DFT results

compound & space group & method & remark & result & observed \\
\hline
NiMn2Se3 & P6_3/mcm, hexagonal & r2SCAN & - & largest atomic moment 4.32 μB; magnetisation 0.00 T; lead of parallel spins over the best other order -6 meV per magnetic atom & - \\
YCo2P2 & I4/mmm, tetragonal & r2SCAN & - & largest atomic moment 0.85 μB; magnetisation 0.00 T; size of the spin polarisation at Fermi level 0.0 %; lead of parallel spins over the best other order -1.1 meV per magnetic atom & - \\
NbSBr & I-4m2, tetragonal & r²SCAN+rVV10 & - & largest atomic moment 0.29 μB; magnetisation 0.00 T; lead of parallel spins over the best other order -2 meV per magnetic atom & - \\
Gd3CuO6 & Cmc21 & r2SCAN & - & largest atomic moment 6.86 μB; magnetisation 1.61 T; lead of parallel spins over the best other order -24 meV per magnetic atom & - \\
LaZrSi & P4/nmm, tetragonal & r2SCAN & - & largest atomic moment 0.20 μB; magnetisation 0.05 T; size of the spin polarisation at Fermi level 10 % & - \\
MnFeIr2 & P4/mmm, tetragonal & PBE & - & largest atomic moment 2.57 μB; magnetisation 0.00 T; size of the spin polarisation at Fermi level 0.0 %; lead of parallel spins over the best other order -184 meV per magnetic atom & - \\
Sr4PbFe3O12 & Im-3, cubic & PBE & - & largest atomic moment 2.90 μB; magnetisation 0.55 T; size of the spin polarisation at Fermi level 86 %; lead of parallel spins over the best other order 45 meV per magnetic atom & - \\
CsCoCl4 & F222, orthorhombic & r²SCAN+U & - & largest atomic moment 2.84 μB; magnetisation 0.00 T; lead of parallel spins over the best other order -22 meV per magnetic atom & - \\
La3Lu2Ge3 & P63/mcm & r2SCAN & - & largest atomic moment 0.17 μB; magnetisation 0.11 T; size of the spin polarisation at Fermi level 16 %; lead of parallel spins over the best other order 9.5 meV per magnetic atom & - \\
Na3Mn(CO3)As & P21 & r2SCAN & - & largest atomic moment 4.14 μB; magnetisation 0.00 T; lead of parallel spins over the best other order -348 meV per magnetic atom & - \\
NiMnN2 & R-3m, rhombohedral & r2SCAN & - & largest atomic moment 2.80 μB; magnetisation 0.00 T; size of the spin polarisation at Fermi level 0.0 %; lead of parallel spins over the best other order -52.9 meV per magnetic atom & - \\
eta-Mn3N2 & I4/mmm, tetragonal & r2SCAN & - & largest atomic moment 3.39 μB; magnetisation 0.00 T; size of the spin polarisation at Fermi level 0.0 %; lead of parallel spins over the best other order -263 meV per magnetic atom & ordered moment = 3.4 μB (for Mn, 11 K, neutron powder diffraction) \\
Fe3GaH & Pm-3m, cubic & PBE & - & largest atomic moment 1.93 μB; magnetisation 1.45 T; size of the spin polarisation at Fermi level 79 %; lead of parallel spins over the best other order 132 meV per magnetic atom & - \\
YbRu2SiP & I4mm, tetragonal & r2SCAN & the magnetic order is undecided & largest atomic moment 0.30 μB; magnetisation 0.04 T; size of the spin polarisation at Fermi level 51 %; lead of parallel spins over the best other order 2 meV per magnetic atom & - \\
CoTaN2 & P6_3/mmc, hexagonal & r2SCAN & - & largest atomic moment 2.08 μB; magnetisation 0.60 T; size of the spin polarisation at Fermi level 29 %; lead of parallel spins over the best other order 22 meV per magnetic atom & - \\
Mg2NiNF3 & P4/mmm, tetragonal & r²SCAN+rVV10 & - & largest atomic moment 1.58 μB; magnetisation 0.00 T; lead of parallel spins over the best other order -149 meV per magnetic atom & - \\
CaFeO2Br & C2/m, monoclinic & r²SCAN+U & - & largest atomic moment 3.82 μB; magnetisation 0.00 T; lead of parallel spins over the best other order -101 meV per magnetic atom & - \\
YOs2O6 & P2_1/m, monoclinic & r2SCAN & - & largest atomic moment 0.39 μB; magnetisation 0.00 T; size of the spin polarisation at Fermi level 0.0 %; lead of parallel spins over the best other order -8 meV per magnetic atom & - \\
D022 Mn3Ge & - & PBE & - & largest atomic moment 2.82 μB; magnetisation 0.23 T; size of the spin polarisation at Fermi level 63 %; lead of parallel spins over the best other order -99 meV per magnetic atom & ordered moment = 3.3 μB (D0_22, for Mn, 298 K, composition Mn3.4Ge, site I, alternative solution), saturation magnetisation = 0.09 T (D0_22, 298 K) \\
NaMn2O4 & Imma, orthorhombic & r2SCAN & - & largest atomic moment 3.27 μB; magnetisation 0.00 T; lead of parallel spins over the best other order -21 meV per magnetic atom & - \\
LaNi4RhH6 & P3m1, trigonal & r2SCAN & the magnetic order is undecided & largest atomic moment 0.18 μB; magnetisation 0.05 T; size of the spin polarisation at Fermi level 5 %; lead of parallel spins over the best other order 1 meV per magnetic atom & - \\
Ni2MnCl6 & P-31m, trigonal & r²SCAN+U & the magnetic order is undecided & largest atomic moment 4.49 μB; magnetisation 0.00 T; lead of parallel spins over the best other order 0.0 meV per magnetic atom & - \\
VMo3O6 & R-3, rhombohedral & r²SCAN+U & - & largest atomic moment 1.71 μB; magnetisation 0.00 T; lead of parallel spins over the best other order -182 meV per magnetic atom & - \\
CuFe2InSe4 & I-42m, tetragonal & r2SCAN & - & largest atomic moment 3.27 μB; magnetisation 0.00 T; lead of parallel spins over the best other order -152 meV per magnetic atom & - \\